| crystal | symmetry | functional | result | observed |
|---|---|---|---|---|
| InVO4 | #63 | r2SCAN | lattice constant a 5.743 Å; lattice constant b 8.528 Å; lattice constant c 6.644 Å | a = 5.758, b = 8.53, c = 6.587 Å (powder X-ray diffraction, on the paper's own axes) |
| Rb2YUS4 | #10 | r²SCAN+rVV10 | field gradient Vzz (Y) 2.21 ×10²¹ V/m²; field gradient's asymmetry (Y) 0.05 | - |